crystal & symmetry & case & functional & result & experiment \\
\hline
NbO$_{2}$ & P$\bar{1}$ & - & r2SCAN & lattice vibrational entropy at 50 K 2.7 J/(mol K); lattice vibrational entropy at 100 K 11.7 J/(mol K); lattice vibrational entropy at 200 K 33.9 J/(mol K); lattice vibrational entropy at 298 K 54.0 J/(mol K); lattice vibrational entropy at 600 K 99.0 J/(mol K); lattice vibrational entropy at 1000 K 135.3 J/(mol K) & NbO2 (I41/a): standard entropy = 54.5 J/(mol K) (298 K) \\
CrCo$_{2}$ZnN & P4/mmm & - & r2SCAN & convex hull distance ΔE$_{hull}$ 258 meV atom⁻¹; cohesive energy 3.95 eV per atom; electronic DOS g(E$_{F}$) 0.46 per eV per atom; γ$_{band}$ 5.45 mJ/(mol K²); density ρ 7.75 g cm⁻³ & - \\
K$_{3}$NaHg$_{2}$F$_{9}$ & P$\bar{3}$m1 & - & r2SCAN & convex hull distance ΔE$_{hull}$ 28 meV atom⁻¹; cohesive energy 3.10 eV per atom; electronic DOS g(E$_{F}$) 0.16 per eV per atom; γ$_{band}$ 5.7 mJ/(mol K²); density ρ 4.66 g cm⁻³; formation energy E$_{f}$ calculated with spin–orbit coupling (SOC) -2.266 eV per atom & - \\
VZn$_{13}$ & C2/m & - & r2SCAN & convex hull distance ΔE$_{hull}$ 23 meV atom⁻¹; cohesive energy 1.71 eV per atom; electronic DOS g(E$_{F}$) 0.26 per eV per atom; γ$_{band}$ 8.7 mJ/(mol K²); density ρ 7.24 g cm⁻³ & - \\
Sr$_{2}$SnGe & Amm2 & - & r2SCAN & convex hull distance ΔE$_{hull}$ 17 meV atom⁻¹; cohesive energy 3.42 eV per atom; electronic DOS g(E$_{F}$) 0.32 per eV per atom; γ$_{band}$ 2.96 mJ/(mol K²); density ρ 4.77 g cm⁻³; formation energy E$_{f}$ calculated with spin–orbit coupling (SOC) -0.742 eV per atom & - \\
Ba$_{5}$RhAu$_{2}$ & C2/c & - & r2SCAN & convex hull distance ΔE$_{hull}$ 28 meV atom⁻¹; cohesive energy 3.29 eV per atom; electronic DOS g(E$_{F}$) 0.70 per eV per atom; γ$_{band}$ 13.28 mJ/(mol K²); density ρ 6.24 g cm⁻³; formation energy E$_{f}$ calculated with spin–orbit coupling (SOC) -0.479 eV per atom & - \\
Zr$_{2}$Ni$_{9}$Ge & P4/mmm & - & r2SCAN & convex hull distance ΔE$_{hull}$ 32 meV atom⁻¹; cohesive energy 5.11 eV per atom; electronic DOS g(E$_{F}$) 0.16 per eV per atom; γ$_{band}$ 4.6 mJ/(mol K²); density ρ 8.87 g cm⁻³ & - \\
YAlB$_{4}$ & Pbam & - & r2SCAN & convex hull distance ΔE$_{hull}$ 13 meV atom⁻¹; cohesive energy 5.95 eV per atom; electronic DOS g(E$_{F}$) 0.12 per eV per atom; γ$_{band}$ 1.68 mJ/(mol K²); density ρ 4.32 g cm⁻³ & - \\
CoGa$_{2}$S$_{4}$ & I$\bar{4}$2m & - & r2SCAN & isochoric molar heat capacity at 50 K 35.7 J/(mol K); isochoric molar heat capacity at 100 K 82.6 J/(mol K); isochoric molar heat capacity at 200 K 135.8 J/(mol K); isochoric molar heat capacity at 298 K 154.7 J/(mol K); isochoric molar heat capacity at 600 K 169.4 J/(mol K); isochoric molar heat capacity at 1000 K 172.9 J/(mol K) & - \\
Ni$_{5}$InTe & P4/mmm & - & r2SCAN & convex hull distance ΔE$_{hull}$ 113 meV atom⁻¹; cohesive energy 4.01 eV per atom; electronic DOS g(E$_{F}$) 0.59 per eV per atom; γ$_{band}$ 9.73 mJ/(mol K²); density ρ 9.10 g cm⁻³; formation energy E$_{f}$ calculated with spin–orbit coupling (SOC) -0.021 eV per atom & - \\
SrPdGa$_{4}$ & Cmcm & - & r2SCAN & convex hull distance ΔE$_{hull}$ 90 meV atom⁻¹; cohesive energy 3.37 eV per atom; electronic DOS g(E$_{F}$) 0.33 per eV per atom; γ$_{band}$ 4.62 mJ/(mol K²); density ρ 6.67 g cm⁻³ & - \\
SrAu$_{9}$In$_{2}$ & R$\bar{3}$m & - & r2SCAN & convex hull distance ΔE$_{hull}$ 65 meV atom⁻¹; cohesive energy 3.39 eV per atom; electronic DOS g(E$_{F}$) 0.31 per eV per atom; γ$_{band}$ 8.6 mJ/(mol K²); density ρ 13.92 g cm⁻³; formation energy E$_{f}$ calculated with spin–orbit coupling (SOC) -0.274 eV per atom & - \\
wurtzite ZnO & P63mc & - & r2SCAN, harmonic, at constant volume & r2SCAN harmonic phonon heat capacity at 298 K 39.8 J/(mol K) & heat capacity = 40.42 J/(mol K) (298.15 K, evaluated compilation) \\
PdCu3Zn4 & I4/mmm & - & r2SCAN & convex hull distance ΔE$_{hull}$ 11 meV atom⁻¹; cohesive energy 2.93 eV per atom; electronic DOS g(E$_{F}$) 0.24 per eV per atom; γ$_{band}$ 4.56 mJ/(mol K²); density ρ 9.00 g cm⁻³ & - \\
Rb3TaO4 & Pnma & - & r2SCAN & lattice vibrational entropy at 50 K 51.2 J/(mol K); lattice vibrational entropy at 100 K 119.2 J/(mol K); lattice vibrational entropy at 200 K 214.4 J/(mol K); lattice vibrational entropy at 298 K 279.2 J/(mol K); lattice vibrational entropy at 600 K 405.6 J/(mol K); lattice vibrational entropy at 1000 K 504.0 J/(mol K) & - \\
Y$_{4}$V$_{2}$Zn$_{3}$C$_{3}$ & C2/c & - & r2SCAN & convex hull distance ΔE$_{hull}$ 92 meV atom⁻¹; cohesive energy 4.84 eV per atom; electronic DOS g(E$_{F}$) 0.41 per eV per atom; γ$_{band}$ 11.6 mJ/(mol K²); density ρ 5.61 g cm⁻³ & - \\
CoNiW$_{2}$P$_{4}$ & P$\bar{3}$m1 & - & PBEsol+DMFT & Sommerfeld constant 7.760 mJ/(mol K²) & - \\
PdMn7 & Fm-3m & - & PBEsol+DMFT & Sommerfeld constant 77.384 mJ/(mol K²) & - \\
CdIn2Se4 & I-42m & - & r2SCAN+rVV10 & isochoric molar heat capacity at 50 K 72.8 J/(mol K); isochoric molar heat capacity at 100 K 126.7 J/(mol K); isochoric molar heat capacity at 200 K 159.6 J/(mol K); isochoric molar heat capacity at 298 K 167.3 J/(mol K); isochoric molar heat capacity at 600 K 172.9 J/(mol K); isochoric molar heat capacity at 1000 K 173.6 J/(mol K) & - \\
Ce$_{5}$SmN$_{6}$ & C2/m & - & r2SCAN & convex hull distance ΔE$_{hull}$ 1 meV atom⁻¹; electronic DOS g(E$_{F}$) 0.87 per eV per atom; γ$_{band}$ 24.6 mJ/(mol K²); density ρ 7.93 g cm⁻³; total magnetic moment without the Sm 4f contribution 3.28 μB per formula unit & - \\
FePbGe & Pbcm & - & PBEsol+DMFT & Sommerfeld constant 56.58 mJ/(mol K²) & - \\
CrB-type MnB & - & - & PBEsol+DMFT & Sommerfeld constant 24.10 mJ/(mol K²) & MnB (Pnma): Sommerfeld coefficient = 5.48 mJ/(mol K²) \\
Ag2Au4Ga3 & Cmce & - & r2SCAN & convex hull distance ΔE$_{hull}$ 58 meV atom⁻¹; cohesive energy 3.21 eV per atom; electronic DOS g(E$_{F}$) 0.32 per eV per atom; γ$_{band}$ 6.84 mJ/(mol K²); density ρ 12.34 g cm⁻³; formation energy E$_{f}$ calculated with spin–orbit coupling (SOC) -0.122 eV per atom & - \\
YPS$_{4}$ & P$\bar{1}$ & - & r2SCAN+rVV10 & isochoric molar heat capacity at 50 K 30.6 J/(mol K); isochoric molar heat capacity at 100 K 69.6 J/(mol K); isochoric molar heat capacity at 200 K 110.4 J/(mol K); isochoric molar heat capacity at 298 K 127.8 J/(mol K); isochoric molar heat capacity at 600 K 143.4 J/(mol K); isochoric molar heat capacity at 1000 K 147.0 J/(mol K) & - \\
FeF3 & Fd-3m & - & r2SCAN+U & isochoric molar heat capacity at 50 K 14.4 J/(mol K); isochoric molar heat capacity at 100 K 38.0 J/(mol K); isochoric molar heat capacity at 200 K 68.8 J/(mol K); isochoric molar heat capacity at 298 K 82.4 J/(mol K); isochoric molar heat capacity at 600 K 94.8 J/(mol K); isochoric molar heat capacity at 1000 K 98.0 J/(mol K) & FeF3 (R-3c): heat capacity = 90.8 J/(mol K) \\
shandite-type Pd$_{3}$Tl$_{2}$S$_{2}$ & - & - & r2SCAN & convex hull distance ΔE$_{hull}$ 0.0 meV atom⁻¹; cohesive energy 3.62 eV per atom; electronic DOS g(E$_{F}$) 0.49 per eV per atom; γ$_{band}$ 8.05 mJ/(mol K²); density ρ 9.30 g cm⁻³; formation energy E$_{f}$ calculated with spin–orbit coupling (SOC) -0.407 eV per atom & - \\
Tl$_{2}$MnInO$_{6}$ & P1 & - & r2SCAN & convex hull distance ΔE$_{hull}$ 92 meV atom⁻¹; cohesive energy 4.01 eV per atom; electronic DOS g(E$_{F}$) 0.06 per eV per atom; γ$_{band}$ 1.5 mJ/(mol K²); density ρ 8.87 g cm⁻³; formation energy E$_{f}$ calculated with spin–orbit coupling (SOC) -1.311 eV per atom & - \\
delafossite CuAlO$_{2}$ & R$\bar{3}$m & element: Cu & r2SCAN+U, harmonic & upper limit over lower limit of the lowest-frequency gap in the r2SCAN+U phonon spectrum (set to 1 without a gap) 1; E$_{ZPE}$ (r²SCAN+U) 77.8 meV atom⁻¹; S$_{vib}$ (298 K, r2SCAN+U) 65.2 J/(mol K); r2SCAN+U copper phonon band center 170 cm^-1; r2SCAN+U mean force constant of Cu 167 N/m; single-axis r.m.s. atomic displacement √⟨u²⟩ of Cu at T = 0 K (r2SCAN with Hubbard U) 0.0452 Å & standard entropy = 67 J/(mol K) (298 K) \\
CoNi$_{2}$InSb (11$\bar{2}$0) surface & P$\bar{6}$m2 & 4.1 Å thick & PBEsol+DMFT & Sommerfeld constant 19.085 mJ/(mol K²) & - \\
SrFe31 & Fm-3m & - & r2SCAN, harmonic, at constant volume & r2SCAN harmonic phonon heat capacity at 298 K 736 J/(mol K) & - \\
BaGd$_{2}$Mn$_{2}$O$_{7}$ & P4$_{2}$/mnm & - & r2SCAN+U & convex hull distance ΔE$_{hull}$ 3 meV atom⁻¹; electronic DOS g(E$_{F}$) 0.09 per eV per atom; γ$_{band}$ 2.5 mJ/(mol K²); density ρ 7.25 g cm⁻³ & - \\
tetragonal Ruddlesden–Popper La$_{4}$Ni$_{3}$O$_{10}$ & - & - & r2SCAN & convex hull distance ΔE$_{hull}$ 10 meV atom⁻¹; cohesive energy 6.10 eV per atom; electronic DOS g(E$_{F}$) 0.09 per eV per atom; γ$_{band}$ 3.7 mJ/(mol K²); density ρ 7.23 g cm⁻³ & La4Ni3O10 (Fmmm): density = 7.16 g/cm³ (powder, 298 K, from literature cell parameters, X-ray density) \\